| Formula | Symmetry | Theory | Cell volume per atom [Å³ per atom] | lab value |
|---|---|---|---|---|
| Bi3Ba | Pm-3m, No. 221 | GGA-PBEsol | 32.4 | - |
| cadmium(II) telluride | - | WC | 33.9 | volume = 34.01 Å³/atom (diffraction) |
| orthorhombic perovskite lanthanum orthochromite | - | r2SCAN+U | 11.8 | volume = 11.76 Å³/atom (293 K, diffraction) |
| Pt9Ca2B6 | R-3m, No. 166 | r²SCAN | 15.0 | - |
| SnNa3RbO3 | P-3, No. 147 | r²SCAN | 22.6 | - |
| MoSi3C4 | P3m1 | PET-OMAD-S (machine-learned potential) | 10.9 | - |
| Ga2Li | Imma, No. 74 | r²SCAN | 17.1 | - |
| FeNbVO6 | P42nm | r2SCAN+U | 10.7 | - |
| Nb4CoGe | P4/mcc | r²SCAN | 16.3 | - |
| SnAu2Li2 | R-3m, No. 166 | GGA-PBEsol | 17.1 | - |
| RhTe3 | P21/c | r2SCAN+rVV10 | 25.3 | - |
| half-Heusler LiCdN | F-43m | LDA | 11.9 | - |